Hf2N2S [P63/mmc] by r²SCAN → vibrational contribution to the entropy at 50 K 7.5 J/(mol K), vibrational contribution to the entropy at 100 K 28.5 J/(mol K), vibrational contribution to the entropy at 200 K 71.5 J/(mol K), vibrational contribution to the entropy at 298 K 107.0 J/(mol K), vibrational contribution to the entropy at 600 K 182.5 J/(mol K), vibrational contribution to the entropy at 1000 K 243.5 J/(mol K)
cubic F6 Ni1 Rb2 [Fm-3m, cubic] by r²SCAN+U → vibrational contribution to the entropy at 50 K 37.8 J/(mol K), vibrational contribution to the entropy at 100 K 96.3 J/(mol K), vibrational contribution to the entropy at 200 K 189.0 J/(mol K), vibrational contribution to the entropy at 298 K 258.3 J/(mol K), vibrational contribution to the entropy at 600 K 399.6 J/(mol K), vibrational contribution to the entropy at 1000 K 510.3 J/(mol K)
monoclinic Fe1 Na4 O6 Pt1 [C2, monoclinic] by r²SCAN+U → vibrational contribution to the entropy at 50 K 10 J/(mol K), vibrational contribution to the entropy at 100 K 50 J/(mol K), vibrational contribution to the entropy at 200 K 152 J/(mol K), vibrational contribution to the entropy at 298 K 241 J/(mol K), vibrational contribution to the entropy at 600 K 428 J/(mol K), vibrational contribution to the entropy at 1000 K 576 J/(mol K)
monoclinic Cu2SnS3 by r²SCAN → vibrational contribution to the entropy at 50 K 26.4 J/(mol K), vibrational contribution to the entropy at 100 K 71.4 J/(mol K), vibrational contribution to the entropy at 200 K 145.8 J/(mol K), vibrational contribution to the entropy at 298 K 198.6 J/(mol K), vibrational contribution to the entropy at 600 K 298.2 J/(mol K), vibrational contribution to the entropy at 1000 K 373.8 J/(mol K) [measured: Cu2SnS3 (phase not stated): standard entropy 196.3 J/(mol K) (298 K, EMF)]
alpha-HfNBr by r²SCAN+rVV10 → vibrational contribution to the entropy at 50 K 12.3 J/(mol K), vibrational contribution to the entropy at 100 K 32.4 J/(mol K), vibrational contribution to the entropy at 200 K 64.2 J/(mol K), vibrational contribution to the entropy at 298 K 87.0 J/(mol K), vibrational contribution to the entropy at 600 K 133.8 J/(mol K), vibrational contribution to the entropy at 1000 K 170.7 J/(mol K)
triclinic O12 Rb2 Si4 U1 [P-1, triclinic] by r²SCAN → vibrational contribution to the entropy at 50 K 57 J/(mol K), vibrational contribution to the entropy at 100 K 141 J/(mol K), vibrational contribution to the entropy at 200 K 285 J/(mol K), vibrational contribution to the entropy at 298 K 401 J/(mol K), vibrational contribution to the entropy at 600 K 661 J/(mol K), vibrational contribution to the entropy at 1000 K 884 J/(mol K)
monoclinic S1 Se2 Sr6 Te3 [C2/m, monoclinic] by r²SCAN+rVV10 → vibrational contribution to the entropy at 50 K 71 J/(mol K), vibrational contribution to the entropy at 100 K 204 J/(mol K), vibrational contribution to the entropy at 200 K 386 J/(mol K), vibrational contribution to the entropy at 298 K 500 J/(mol K), vibrational contribution to the entropy at 600 K 707 J/(mol K), vibrational contribution to the entropy at 1000 K 859 J/(mol K)
triclinic O14 P4 Sr1 V2 [P-1, triclinic] by r²SCAN+U → vibrational contribution to the entropy at 50 K 23 J/(mol K), vibrational contribution to the entropy at 100 K 82 J/(mol K), vibrational contribution to the entropy at 200 K 214 J/(mol K), vibrational contribution to the entropy at 298 K 334 J/(mol K), vibrational contribution to the entropy at 600 K 609 J/(mol K), vibrational contribution to the entropy at 1000 K 853 J/(mol K)
YBiO4 [P2/c] by r²SCAN → vibrational contribution to the entropy at 50 K 9.6 J/(mol K), vibrational contribution to the entropy at 100 K 33.6 J/(mol K), vibrational contribution to the entropy at 200 K 85.2 J/(mol K), vibrational contribution to the entropy at 298 K 128.4 J/(mol K), vibrational contribution to the entropy at 600 K 220.2 J/(mol K), vibrational contribution to the entropy at 1000 K 294.0 J/(mol K)
monoclinic Ba1 Cu1 O6 Te2 [C2/c, monoclinic] by r²SCAN → vibrational contribution to the entropy at 50 K 38 J/(mol K), vibrational contribution to the entropy at 100 K 97 J/(mol K), vibrational contribution to the entropy at 200 K 195 J/(mol K), vibrational contribution to the entropy at 298 K 268 J/(mol K), vibrational contribution to the entropy at 600 K 421 J/(mol K), vibrational contribution to the entropy at 1000 K 543 J/(mol K)
orthorhombic Co1 O6 Pd1 Pt2 [Cmmm, orthorhombic] by r²SCAN+U → vibrational contribution to the entropy at 50 K 10 J/(mol K), vibrational contribution to the entropy at 100 K 42 J/(mol K), vibrational contribution to the entropy at 200 K 112 J/(mol K), vibrational contribution to the entropy at 298 K 176 J/(mol K), vibrational contribution to the entropy at 600 K 321 J/(mol K), vibrational contribution to the entropy at 1000 K 441 J/(mol K)
Ag2CO3 [P21/m] by r²SCAN → vibrational contribution to the entropy at 50 K 27.0 J/(mol K), vibrational contribution to the entropy at 100 K 64.8 J/(mol K), vibrational contribution to the entropy at 200 K 121.2 J/(mol K), vibrational contribution to the entropy at 298 K 160.8 J/(mol K), vibrational contribution to the entropy at 600 K 243.0 J/(mol K), vibrational contribution to the entropy at 1000 K 312.6 J/(mol K) [measured: standard entropy 167 J/(mol K) (monoclinic, 298 K)]
alpha-KGdW2O8 by r²SCAN → vibrational contribution to the entropy at 50 K 23 J/(mol K), vibrational contribution to the entropy at 100 K 76 J/(mol K), vibrational contribution to the entropy at 200 K 178 J/(mol K), vibrational contribution to the entropy at 298 K 260 J/(mol K), vibrational contribution to the entropy at 600 K 438 J/(mol K), vibrational contribution to the entropy at 1000 K 583 J/(mol K)
triclinic Cl1 Mn1 O6 Se2 Sm1 [P-1, triclinic] by r²SCAN+U → vibrational contribution to the entropy at 50 K 26 J/(mol K), vibrational contribution to the entropy at 100 K 84 J/(mol K), vibrational contribution to the entropy at 200 K 188 J/(mol K), vibrational contribution to the entropy at 298 K 268 J/(mol K), vibrational contribution to the entropy at 600 K 436 J/(mol K), vibrational contribution to the entropy at 1000 K 570 J/(mol K)
CrH16C8O2Br2 [P-1] by r²SCAN+rVV10 → vibrational contribution to the entropy at 50 K 46 J/(mol K), vibrational contribution to the entropy at 100 K 125 J/(mol K), vibrational contribution to the entropy at 200 K 246 J/(mol K), vibrational contribution to the entropy at 298 K 336 J/(mol K), vibrational contribution to the entropy at 600 K 574 J/(mol K), vibrational contribution to the entropy at 1000 K 821 J/(mol K)
orthorhombic LiBr·H2O [Cmcm, orthorhombic] by r²SCAN → vibrational contribution to the entropy at 50 K 12.5 J/(mol K), vibrational contribution to the entropy at 100 K 37.0 J/(mol K), vibrational contribution to the entropy at 200 K 77.5 J/(mol K), vibrational contribution to the entropy at 298 K 108.0 J/(mol K), vibrational contribution to the entropy at 600 K 171.0 J/(mol K), vibrational contribution to the entropy at 1000 K 222.5 J/(mol K) [measured: standard entropy 112.4 J/(mol K) for LiH2BrO (298.15 K, calorimetry)]